Within DFT-LDA, BiTl2YSe4 (space group P2/m, monoclinic) (remark: doubtful: it includes the strain energy of another functional's geometry) is found to have a ΔH_f of -0.85 eV/atom.

Within r2SCAN+D3(BJ), Cs2CdZrO4 (space group I-4) is found to have a ΔH_f of -2.27 eV/atom.

ordered Mg0.5Cd0.5O (space group Pmmn, orthorhombic) was studied in r2SCAN meta-GGA, where its ΔH_f equals -2.05 eV/atom.

SnCuAs (space group P3m1, trigonal) was studied in r2SCAN meta-GGA, where its ΔH_f equals 0.09 eV/atom.

Within r2SCAN meta-GGA, NiNb2O6 (space group Cmmm) (remark: not the ground state) is found to have a ΔH_f of -2.54 eV/atom.

C17H18FeO (space group P1, triclinic) was studied in r2SCAN+rVV10, where its ΔH_f equals -0.05 eV/atom.

Within rVV10, Bi2Sr3O4Te2 (space group R-3m, rhombohedral) is found to have a ΔH_f of -1.77 eV/atom.

Within r2SCAN+rVV10, PaCaCs2Se4 (space group P2/m, monoclinic) is found to have a ΔH_f of -1.82 eV/atom.

CuCeS2 (space group P21/c, monoclinic) was studied in r2SCAN meta-GGA, where its ΔH_f equals -1.64 eV/atom.

U4As3N4 (space group Amm2) was studied in r2SCAN meta-GGA, where its ΔH_f equals -1.45 eV/atom.

Within r2SCAN meta-GGA, AgTiB (space group P-3m1, trigonal) is found to have a ΔH_f of -0.52 eV/atom.

Cu2Ba2S3 (space group C2/m, monoclinic) was studied in r2SCAN+rVV10, where its ΔH_f equals -1.43 eV/atom.

C12H11NO3S2 (space group P-1, triclinic) was studied in r2SCAN+rVV10, where its ΔH_f equals -0.19 eV/atom.

Within DFT (PBEsol), Pd2IrLa3Mg3 (space group P-62m, hexagonal) is found to have a ΔH_f of -0.59 eV/atom.

CsCuZrTeSe2 (space group Cmcm) was studied in r2SCAN+rVV10, where its ΔH_f equals -1.20 eV/atom.

Within r2SCAN+SOC, RuSrGe3 (space group I4mm, tetragonal) is found to have a ΔH_f of -0.42 eV/atom.

GaBa2SbO6 (space group Fm-3m, cubic) was studied in r2SCAN meta-GGA, where its ΔH_f equals -2.42 eV/atom.

AgBSe2 (space group C2/m) was studied in PET-MAD-S 1.6 (machine-learned potential), where its ΔH_f equals -0.15 eV/atom.

Within GAM, Ga5InBAs7 (space group R3m, rhombohedral) is found to have a ΔH_f of -0.08 eV/atom.

Within r2SCAN meta-GGA, Ga2SeS (space group Pmn21) is found to have a ΔH_f of -0.66 eV/atom.

Within B3LYP, monoclinic WCaSr2O6 is found to have a ΔH_f of -3.05 eV/atom.

Within r2SCAN meta-GGA, MnCo2Ir (space group P4/mmm) is found to have a ΔH_f of -0.16 eV/atom.

lanthanum disilicide (space group P6/mmm, hexagonal) was studied in r2SCAN meta-GGA, where its ΔH_f equals -0.67 eV/atom. Experimentally, LaSi2 (I41/amd) has a formation enthalpy of -44.4 kcal/mol (298 K).

La3Te5 (space group P63/mcm, hexagonal) was studied in r2SCAN+rVV10, where its ΔH_f equals -1.76 eV/atom.

zinc-blende gallium nitride was studied in HSE06+D3, where its ΔH_f equals -0.65 eV/atom. As measured, GaN (P63mc) has a formation enthalpy of -130 kJ/mol (a quantity whose measured values have been debated).

Within r2SCAN meta-GGA, MnTiGe2 (space group Pbam, orthorhombic) is found to have a ΔH_f of -0.40 eV/atom.

C4H12F2CuN20 (space group P4nc, tetragonal) was studied in r2SCAN+D3(BJ)-ATM, where its ΔH_f equals -0.13 eV/atom.

CaCF (space group C2/m, monoclinic) was studied in r2SCAN meta-GGA, where its ΔH_f equals -2.17 eV/atom.

Within r2SCAN meta-GGA, calcite-type gallium borate is found to have a ΔH_f of -2.34 eV/atom.

RaCuFeCmO5 (space group P4mm, tetragonal) was studied in r2SCAN+U, where its ΔH_f equals -2.35 eV/atom.

Within DFT-LDA, MoReS3Se (space group P2/m) (remark: doubtful: it includes the strain energy of another functional's geometry) is found to have a ΔH_f of -0.70 eV/atom.

FeV3Zr2 (space group R-3m, rhombohedral) was studied in r2SCAN meta-GGA, where its ΔH_f equals -0.05 eV/atom.